Computed values

- monoclinic Ca₃CuNi₂P₄O₁₆ (C2/c, no. 15): r2SCAN+U theoretical bandgap 1.97 eV
- orthorhombic Al₄CuPdBa₂ (Amm2, no. 38): r²SCAN theoretical bandgap 0.00 eV
- La3Zn2Al4 (C2/m): r²SCAN theoretical bandgap 0.00 eV
- trigonal ordered GaTe₀.₅Se₀.₅ (P3̄m1, no. 164), P = 2 GPa: GW (G0W0@r2SCAN) theoretical bandgap 1.22 eV; vs measured: GaTe0.5Se0.5 (alloy, monoclinic, C2/m): band gap = 1.8 eV (nanostructure, photoluminescence)
- Mg3Si2 (P4/mbm): HSE theoretical bandgap 0.00 eV
- triclinic Mn₅Li₂O₁₀ (P1̄, no. 2): r2SCAN+U theoretical bandgap 1.13 eV
- Y3Cu (P4/mmm): HSE theoretical bandgap 0.00 eV
- tetragonal Pd₆SbTe₂ (I4mm, no. 107), P = 10 GPa: r2SCAN-L theoretical bandgap 0.00 eV